{"compound": "monoclinic GeN3Ta", "space_group": "C2/m, #12", "method": "DFT (r2SCAN)", "magnetic moment per atom [μ_B/atom]": 0.00}
{"compound": "cubic HgNa2Te", "space_group": "Fm-3m, #225", "method": "DFT (r2SCAN)", "magnetic moment per atom [μ_B/atom]": 0.00}
{"compound": "trigonal Fe4O7Rb2", "space_group": "P-31m, #162", "method": "r2SCAN+U", "ΔEf [eV/atom]": -1.73}
{"compound": "MnFeO3", "space_group": "R3", "method": "r2SCAN+U", "maximum local magnetic moment [μ_B]": 3.90, "min(E_non-FM) − EFM [meV per magnetic atom]": -132.6}
{"compound": "cryolite-type sodium aluminum hexahydride", "observed": "volume = 11.48 Å³/atom (diffraction)", "method": "DFT (r2SCAN)", "mean atomic volume [A^3/atom]": 11.2}
{"compound": "antifluorite lithium telluride", "space_group": "Fm-3m, #225", "method": "DFT (r2SCAN)", "theoretical electronic band gap [eV]": 2.88}
{"compound": "monoclinic BiBr3O3Y2", "space_group": "C2/m, #12", "method": "r2SCAN+rVV10", "crystallographic density Dx [g/cm^3]": 6.10, "E_compound − E_competing phases [meV/atom]": -2, "atomisation energy per atom [eV/atom]": 5.30}
{"compound": "hexagonal GaRh3Sr2", "space_group": "P6_3/mmc, #194", "method": "DFT (r2SCAN)", "ΔEf [eV/atom]": -0.43}
{"compound": "trigonal C2NbV", "space_group": "P3m1, #156", "system": "cell parameters taken from NbSiC2", "method": "optB88-vdW", "theoretical electronic band gap [eV]": 0.00}
{"compound": "MgAg2Al", "space_group": "Fm-3m", "method": "DFT-PBEsol", "mean atomic volume [A^3/atom]": 16.6}
{"compound": "cubic barium thorate", "observed": "density = 7.63 g/cm³ (cubic perovskite, theoretical density)", "method": "DFT (r2SCAN)", "crystallographic density Dx [g/cm^3]": 7.24, "E_compound − E_competing phases [meV/atom]": 110, "atomisation energy per atom [eV/atom]": 6.83}
{"compound": "rhombohedral C2MoNbTa", "space_group": "R3m, #160", "system": "cell parameters taken from ZrNbMoC2", "method": "DFT-PBEsol", "ab-plane electron-phonon resistivity at 300 K [μΩ-cm]": 36.72, "phonon contribution to the c-axis resistivity at 300 K [μΩ-cm]": 27.46, "λe-ph": 0.917, "electronic mean free path ℓ at 300 K [nm]": 2.809}